[r2SCAN+U ΔSCF, scaled to measurement] Ba2Na2CsH5Cl2 (I4/mmm): estimated energy of the first Ce³⁺ 4f–5d absorption band = 3.44 eV
[PBEsol ΔSCF, scaled to measurement] Gd6O(CO3)6(OH)4 (P3): estimated energy of the first Ce³⁺ 4f–5d absorption band = 3.65 eV
[r2SCAN+U ΔSCF, scaled to measurement] LaBaSiO3N (P2_12_12_1): estimated energy of the first Ce³⁺ 4f–5d absorption band = 3.06 eV
[r2SCAN+U ΔSCF, scaled to measurement] Gd3Si2O6Cl5 (C2/m): estimated energy of the first Ce³⁺ 4f–5d absorption band = 3.57 eV